Calculated properties

a LiBaCuS$_{2}$(102) slab (Fddd) was studied in r2SCAN, where its surface energy equals 0.50 J m-2.

RuAl (110) in contact with NaF (110) was studied in r2SCAN+rVV10 with HSE06 band edges, where its n-type Schottky barrier equals 3.07 eV.

Within r2SCAN, LaSn$_{2}$ (Cmmm) is found to have a critical temperature for superconductivity with Coulomb parameter μ* = 0.10 of 1.4 K and a critical temperature for superconductivity with Coulomb parameter μ* = 0.16 of 0.47 K.

NaHgBiF$_{6}$ (P3) was studied in PBEsol, where its Debye temperature from elastic constants equals 271.4 K.

Within r2SCAN, SrCa2FeH8 (P-3m1) is found to have a m$_{e}$* of 1.30 m₀.

K$_{2}$CdGe$_{2}$O$_{6}$ (C222$_{1}$) was studied in r2SCAN, where its K 3p electron count per atom (filled states) equals 6.0, its occupied K 3p band centre relative to the VBM equals -11.52 eV, its Cd 4d electron count per atom (filled states) equals 9.9, its occupied Cd 4d band centre relative to the VBM equals -6.02 eV, its Ge 4s electron count per atom (filled states) equals 0.5 and its occupied Ge 4s band centre relative to the VBM equals -6.78 eV.

CsRu(PO$_{4}$)$_{2}$ (P$\bar{3}$) was studied in HSE06, where its calculated minimum direct energy gap equals 2.16 eV.

Within r2SCAN+rVV10, Zn2ZrS4 (Pnnm) is found to have a heat of formation of -1.29 eV/atom.

Within rev-vdW-DF2, Hf2ZrSnSe8 (C2/m) is found to have a mean atomic volume of 26.0 Å3/atom.

Within r2SCAN, CaMn$_{4}$Ge$_{6}$ (I$\bar{4}$2m) is found to have a Mn 3d electron count per atom (filled states) of 5.8, a manganese 3d band centre (filled states only, Fermi level at zero) of -2.67 eV, a Ge 4s electron count per atom (filled states) of 1.6, a germanium 4s band centre (filled states only, Fermi level at zero) of -8.68 eV, a Ge 4p electron count per atom (filled states) of 2.9 and a germanium 4p band centre (filled states only, Fermi level at zero) of -3.28 eV.

Within r2SCAN+rVV10, Mg$_{3}$Se$_{2}$S (Cc) is found to have a calculated bandgap of 3.48 eV.

hexagonal ZnIn$_{2}$S$_{4}$ (P$\bar{3}$m1) (evaluated at temperature T = 300 K) was studied in r2SCAN+rVV10, where its κ$_{ph}$ equals 4.0 W/(m K), its lattice contribution to thermal conductivity in the isotopically pure limit equals 4.1 W/(m K), its lattice thermal conductivity at a grain size of 100 nm equals 2.8 W/(m K), its lattice thermal diffusivity equals 2.5 mm²/s, its volumetric specific heat at constant volume equals 1.64 MJ/(m³ K) and its heat-capacity-weighted anharmonic phonon linewidth as a percentage of frequency equals 6.5.

Within rev-vdW-DF2, YSnF$_{7}$ (P2$_{1}$) is found to have a magnetic moment of 0.00 μ_B/atom.

Mg$_{2}$ZrMnN$_{4}$ (P2/m) (in the Mg$_{2}$ZrTiN$_{4}$ lattice) was studied in AM05, where its magnetic moment equals 0.37 μ_B/atom.

orthorhombic FeSe$_{2}$ (101) on top of cubic AlP (110) was studied in r2SCAN+rVV10, where its ideal work of separation (W$_{sep}$) equals 0.87 J m-2, its shortest distance across the interface equals 2.39 Å and its interface dipole equals -0.24 eV.

Measurements on PtTe (R-3m) find a band gap of 0 eV (a metal, no gap). PtTe (R$\bar{3}$m) was studied in HSE06+D3(BJ), where its calculated bandgap equals 0.00 eV.

Within r2SCAN, Ca$_{5}$Rh$_{2}$ (C2/c) is found to have an average Bader charge of Ca of 1.17 e and an average Bader charge of Rh of -2.92 e.

Rb2Ga2O(OH)6 (Aea2) was studied in r2SCAN, where its O 2p electron count per atom (filled states) equals 5.0, its occupied O 2p band centre relative to the VBM equals -1.87 eV, its H 1s electron count per atom (filled states) equals 0.3 and its occupied H 1s band centre relative to the VBM equals -5.02 eV.

Within r2SCAN+rVV10, BaPdBi$_{2}$ (Cmcm) is found to have a mean atomic volume of 30.5 Å3/atom.

Rb2KTlBr4 (P2/m) (on the lattice of Rb2KTlI4) was studied in r2SCAN (remark: without LO-TO splitting), where its highest optical phonon frequency at Γ equals 87 cm⁻¹.

ZnNiSnO(PO$_{4}$)$_{2}$ (Pnma) was studied in r2SCAN+U, where its nearest-neighbour bond length d(P–O) equals 1.52 Å, its nearest-neighbour bond length d(Sn–O) equals 1.98 Å, its nearest-neighbour bond length d(Zn–O) equals 2.03 Å and its nearest-neighbour bond length d(Ni–O) equals 2.04 Å.

The F$_{O}$ defect in Ca$_{5}$Ge$_{3}$O$_{11}$ (P$\bar{1}$) (Wyckoff position 2i (0.29, 0.99, 0.1), at the chemical potential limit that most favours the defect) was studied in r2SCAN with HSE06 band edges, where its ΔH$_{f}$ (E$_{F}$ = E$_{VBM}$ + E$_{g}$/2) equals 0.38 eV.

Within r2SCAN+rVV10, MFM-300(V(IV)) (C$_{16}$H$_{6}$O$_{10}$V$_{2}$) is found to have a bulk elastic modulus of 43 GPa.

Within PBEsol, Ni$_{3}$Zn$_{2}$Sn (P$\bar{3}$m1) is found to have a heat of formation of -0.24 eV/atom.

Within r2SCAN with HSE06 band edges, the F$_{S}$ defect in ordered AgBSe$_{0.5}$S$_{1.5}$ (C2) (4c site (0.26, 0.22, 0.35)) is found to have a no-phonon line energy for hole trapping by the defect in charge state 0 of 1.49 eV, a Franck–Condon shift for hole capture at charge 0 of 0.48 eV, a mean phonon energy ħω for hole capture at q = 0 of 32 meV, a ΔE$_{b}$ (classical, nonradiative hole capture, q = 0) of 0.53 eV, a luminescence band maximum for radiative capture of a hole by the defect with charge 0 of 1.01 eV and a PL FWHM (300 K, hole capture, initial charge 0) of 0.39 eV.

ZrTeSe$_{4}$ (C2/m) (ε$_{biax}$ = +1.5% in the (100) plane) was studied in r2SCAN+D3(BJ), where its calculated bandgap equals 0.68 eV.

Within r2SCAN, V$_{3}$Sn (Pm$\bar{3}$n) is found to have a G-modulus of 74.4 GPa, a Young's modulus of 184 GPa, a ν of 0.24, a density of 7.10 g cm⁻³, a bulk modulus under hydrostatic loading of 117 GPa and a universal anisotropy index A^U of 0.23.

Na$_{6}$O(SO$_{4}$)$_{2}$ (Fm$\bar{3}$m) was studied in r2SCAN, where its energy above the convex hull equals 0.0 meV/atom, its cohesion energy equals 4.11 eV/atom and its density equals 2.58 g cm⁻³.

Within r2SCAN + spin-orbit coupling, KNa2SbF6 (R3) is found to have a VB spin splitting of 2 meV, a spin-splitting energy ΔE (CB) of 4 meV and a conduction-band spin-splitting coefficient α of 0.09 eV Å.

Within r2SCAN + spin-orbit coupling, valence-band holes in Al$_{4}$TiO$_{8}$ (C2/m) (remark: The holes are so heavy that they may hop rather than move in bands, which the calculation assumes) is found to have a Seebeck coefficient S at T = 300 K and doping concentration 1e+18 cm⁻³ of 742 μV K⁻¹, a Seebeck coefficient S at T = 300 K and doping concentration 1e+19 cm⁻³ of 543 μV K⁻¹, a Seebeck coefficient S at T = 300 K and doping concentration 1e+20 cm⁻³ of 346 μV K⁻¹ and a Seebeck coefficient S at T = 300 K and doping concentration 1e+21 cm⁻³ of 154 μV K⁻¹.

ordered Ga$_{0.5}$Al$_{0.5}$P$_{6}$N$_{11}$ (Pm) was studied in r2SCAN+rVV10, where its heat of formation equals -0.59 eV/atom.

BiIrS$_{2}$ (P3m1) was studied in r2SCAN+rVV10, where its overall nucleus-to-nucleus thickness of the 2D sheet equals 4.99 Å, its single-layer strain on separation from the parent crystal equals 0.0 %, its center-to-center distance between adjacent layers in the bulk equals 7.87 Å and its nearest atom-pair distance across the interlayer gap equals 3.48 Å.